First-principles data

According to DFT (r2SCAN), tetragonal LaO$_8$V$_2$Y (space group I$\bar{4}$m2) has a formation energy of -3.27 eV/atom. According to r2SCAN+rVV10, a β′-NbRu(111)/tetragonal ZrH$_2$(101) stack has a work of separation of 3.35 J/m², a shortest distance across of 1.82 Å and a contact potential of 0.59 eV. According to rSCAN, Zr2Br5Cl (space group Amm2) (remark: doubtful: it includes the strain energy of another functional's geometry) has a formation energy of -1.79 eV/atom. According to DFT (r2SCAN), orthorhombic HfRuSi$_2$ (space group Immm) has a mean Bader basin volume (Hf) of 13.3 Å³, a mean Bader basin volume (Ru) of 17.0 Å³ and a mean Bader basin volume (Si) of 14.9 Å³. At the hybrid DFT (HSE06) level, a complex of S on the O site and Ba on the Hf site in baddeleyite-type HfO$_2$ (remark: Ba_Hf–S_O(+4) may not be converged; shallow levels aren't counted) shows a highest stable charge of 4 e. At the DFT (r2SCAN) level, tetragonal PdPt$_2$Sc$_3$ (space group P4/mmm) shows a formation energy of -1.18 eV/atom. At the DFT (r2SCAN) level, Ga5P3As2 (space group R3m) shows a lowest optical phonon at the zone centre (negative if imaginary) of 50.66 cm⁻¹, a mean lattice thermal conductivity at 300 K of 36.65 W/(m K), a lattice thermal conductivity across the c axis at 300 K of 40.89 W/(m K) and a mean lattice thermal conductivity at 300 K with a single isotope of each element of 37.77 W/(m K). According to DFT-PBEsol, Mg3Y3ZnSi2 (space group P-62m) has a lowest optical phonon at the zone centre (negative if imaginary) of 120.2 cm⁻¹, a resistivity from phonons at 300 K (in the basal plane) of 64.06 μΩ cm, a resistivity from phonons at 300 K (along c) of 63.52 μΩ cm, an electron-phonon coupling constant λ of 0.300 and an electrons' mean free path at 300 K of 4.695 nm. According to hybrid DFT (HSE06), Y2CuScTe5 (space group Cmc21) has a calculated band gap of 0.53 eV. At the hybrid DFT (HSE06) level, cubic AlMoNiRu (space group F$\bar{4}$3m) (remark: doubtful: the cell is unstable against strain in DFT) shows an elastic constant C11 of 118.5 GPa, an elastic constant C12 of 274.7 GPa and an elastic constant C44 of 97.40 GPa. According to DFT (LDA), tetragonal Ga$_4$MnNi (space group P4/mmm) has a density of states within about 0.2 eV of the Fermi level of 0.496 states/eV per atom, a spin polarisation near the Fermi level of -14.91 % and a largest spin moment on one atom of 2.246 μB. According to PBE0, melilite-type MgO$_7$Si$_2$Sr$_2$ has a volume of 13.9 Å³/atom. Experimentally, MgO7Si2Sr2 (P-421m) has a volume of 13.81 Å³/atom (293 K, diffraction). At the DFT (r2SCAN) level, monoclinic Au$_4$Ba$_3$Ge$_2$ (space group C2/m) shows a unscreened plasma energy of free electrons of 2.47 eV, a least unscreened plasma energy over polarisations of 0.86 eV, a lowest plasmon of 8.42 eV, a plasmonic quality −ε1/ε2 at 633 nm of 0.28, a sunlight absorbed by an opaque piece of 46 % and a daylight through a 10 nm film of 40 %. According to DFT (r2SCAN), orthorhombic GePt has a states at the Fermi level per eV per atom of its element (Pt 5d) of 0.20, a states at the Fermi level per eV per atom of its element (Ge 4s) of 0.079 and a states at the Fermi level per eV per atom of its element (Ge 4p) of 0.16. At the hybrid DFT (HSE06) level, monoclinic N$_3$NiSr (space group C2/m) shows a calculated band gap of 1.59 eV. According to r2SCAN+D3(BJ), SbSe2 (space group C2/m) has a calculated band gap of 0.87 eV.